First-principles data

Compound & Symmetry & System & Theory & Remark & Volume [Å³ per atom] & expt. \\
\hline
TiAu2Sn & P4/mmm & - & DFT-LDA & - & 17.4 & - \\
TaNa₂CsTeSe₃ & Cm, monoclinic & - & WC & - & 32.1 & - \\
Ga4Al2P3As3 & P-4m2 & - & GFN1-xTB (tight binding) & - & 22.5 & - \\
spinel Cr₂FeS₄ & Fd3̄m, cubic & - & revTPSS & - & 17.2 & volume = 17.85 Å³/atom (diffraction) \\
Ca2CoZnO2Se2 & P3m1 & - & r2SCAN meta-GGA & not the ground state & 18.5 & - \\
ZrHfBa₂O₆ & Fm3̄m, cubic & pressurized to 10 GPa & PET-OMat-S (machine-learned potential) & - & 14.2 & - \\
Mn₃O₄F₂ & P2₁/c, monoclinic & - & r²SCAN+U & - & 10.3 & - \\
CsSbCl6 & R-3 & +2.4% biaxial strain in the (0001) plane & PET-OMat-S (machine-learned potential) & - & 36.1 & - \\